First-principles data

Formula	Symmetry	Case	Method	Remark	v_L (polycrystal) [km/s]	Polycrystalline shear wave velocity [km/s]	Debye temperature from elastic wave velocities [K]	experiment
Ga4As3P	P-43m	-	PBEsol	-	5.150	3.004	354.1	-
half-Heusler LuPdSb	F-43m	-	PET-OMat-S (machine-learned potential)	-	3.995	2.200	256.4	-
antifluorite magnesium stannide	-	-	PET-OMAD-S (machine-learned potential)	-	4.450	2.441	275.3	Debye temperature 240 K (300 K)
galena (lead sulfide)	-	-	LDA	-	3.742	2.092	237.4	longitudinal speed of sound 3460 m/s (NaCl type), transverse speed of sound 1900 m/s (300 K, ultrasonic pulse-echo), Debye temperature 227 K (cubic, single crystal)
ZrSc2B6	R-3m	-	LDA	-	10.67	6.993	1069	-
Au	Fm-3m	at 3 GPa	PET-OMAD-S (machine-learned potential)	-	3.227	1.037	137.7	Au (Fm-3m) at ambient pressure: longitudinal speed of sound 3.25 km/s (polycrystal), transverse speed of sound 1200 m/s, or 1.2 km/s (293 K, hard-drawn), Debye temperature 162 K (0 K, from elastic constants)
NaI (sodium iodide)	Fm-3m	-	PBEsol	-	2.775	1.551	160.4	longitudinal speed of sound 2.72 km/s (298 K), transverse speed of sound 1.518 km/s (NaCl structure, polycrystal, derived from elastic constants and density, VRH average), Debye temperature 167 K (NaCl structure, 298 K, from elastic constants)
CaF2	Fm-3m	at 8 GPa	PET-OMAD-S (machine-learned potential)	-	7.249	3.798	548.4	CaF2 (Fm-3m) at ambient pressure: Debye temperature 474 K (from Debye-type fit to thermal expansion); CaF2 (fluorite, Fm-3m) at ambient pressure: longitudinal speed of sound 6.655 km/s (298 K, Hill average of single-crystal constants, pulse ultrasonic), transverse speed of sound 3.664 km/s (298 K, Hill average of single-crystal constants, pulse ultrasonic)
Al4As3P	P-43m	-	GFN1-xTB (tight binding)	-	5.598	2.948	352.8	-
rock-salt SrS	Fm-3m	-	MACE-MPA-0+D3(BJ) (machine-learned potential)	-	5.203	3.095	340.8	-
rock-salt magnesium sulfide	-	-	PBEsol	-	7.526	4.524	575.4	-
half-Heusler HfNiSn	F-43m	-	PET-OMAD-S (machine-learned potential)	-	4.494	2.558	320.7	-
β-lithium nitride	P63/mmc	+1.5% uniaxial deformation along [1-100]	PBEsol	-	8.620	5.168	834.3	unstrained Li3N (alpha, hexagonal, P6/mmm): Debye temperature 670 K (single crystal, calorimetric, heat-pulse relaxation calorimetry)
TaWCo6	Fm-3m	-	MACE-MPA-0 (machine-learned potential)	-	5.709	3.200	464.2	-
NaMnF3	Pm-3m	-	MACE-MPA-0 (machine-learned potential)	not the ground state	5.684	2.936	397.4	-
K2Te (potassium telluride)	Fm-3m	+1% equibiaxial strain in (001)	PBEsol	-	2.993	1.647	154.2	-